r²SCAN gives In2Al3P5 (I-4m2) (at 1 GPa) a lowest Γ-point phonon frequency excluding acoustic modes (imaginary reported as negative) of 60.13 cm^-1.
r²SCAN+U gives Cs₂NaMoF₆ (Fm-3m, #225) an average volume per atom of 17.3 A^3/atom.
r²SCAN+U predicts that CuCrTaO₆ (P4₂nm, #102) has an E_form of -2.06 eV/atom.
r²SCAN gives Tb₂Pd₂Sn (P4/mbm, #127) a compression modulus of 97 GPa.
r²SCAN predicts that SrAgCu₂F₈ (I-4, #82) has a mass density of 5.08 g/cm3.
revPBE gives EuGa₂Se₄ (Fddd, #70) an average volume per atom of 28.2 A^3/atom. As measured, EuGa2Se4 (Fddd) has a volume of 26.18 Å³/atom (diffraction).
r²SCAN predicts that Au₂InSeS₂ (Cc, #9) has a mass density of 7.645 g/cm3, an average nearest-neighbor distance ⟨d_NN⟩ of 2.412 Å, an a of 8.421 Å, a b-axis lattice constant of 11.37 Å, a cell parameter along the c axis of 7.151 Å and an interaxial angle β in the conventional cell of 124.2 deg.
Meep, on r²SCAN gives CaPd₂Au₃ (P6/mmm, #191) a 193 nm extinction ratio as a wire-grid polarizer of 8.4 dB and a wire-grid transmittance T at λ = 193 nm of 22 %.
r²SCAN gives FeRuRh₂ (I4/mmm, #139) a principal component of the electric field gradient at the rhodium site of 1.21 ×10²¹ V/m² and an EFG asymmetry (Rh) of 0.64.
HSE predicts that the oxygen-oxygen pair (O_As–O_As) in ZB GaAs (remark: the host may rearrange around O_As–O_As(0); the host may rearrange around O_As(-1)) has a binding energy for Fermi level at the conduction band minimum (positive if bound) of 0.74 eV.
HSE gives Cu(C4H4N2)(SCN) (P21) a clamped-ion dielectric permittivity ε(∞) of 3.43, a refractive index n of 1.85, a linear birefringence of 0.397, a reflectance in the transparent region below the gap of 0.089 and an α_el of 16.7 Å³ per formula unit.
r²SCAN+rVV10 gives Ba₂AuGaN (P2₁/m, #11) a reflectance trough wavelength of 550 nm and a dip reflectivity R_dip of 27 %.
r²SCAN gives Hf₂PdZn₃ (Fmmm, #69) a lightness in the CIE L*a*b* color space of 80, an a* value of 0.00, a CIELAB b* (+ yellow, − blue) of 6 and a colour coordinate C* (CIELAB) of 6.
r²SCAN+rVV10 gives BaInGe₂S₆ (C2/c, #15) an In quadrupolar coupling constant C_Q (absolute value) of 82.0 MHz, a highest In NQR frequency of 13.3 MHz, a principal component of the electric field gradient at the germanium site of 5.53 ×10²¹ V/m², an EFG asymmetry (Ge) of 0.10, a Ge quadrupolar coupling constant C_Q (absolute value) of 26.2 MHz and a highest Ge NQR frequency of 4.36 MHz.
r²SCAN gives AcAg2Zn3 (P6/mmm) a spectral width of the indefinite-permittivity range of 0.00 eV and a ⟨ε_2^inter⟩ (800–2500 nm) of 40.
r²SCAN gives the W₃CoGa₂C (111) surface (Fd-3m, #227) (slab: large) a ΔE_N* (r2SCAN) of -1.47 eV.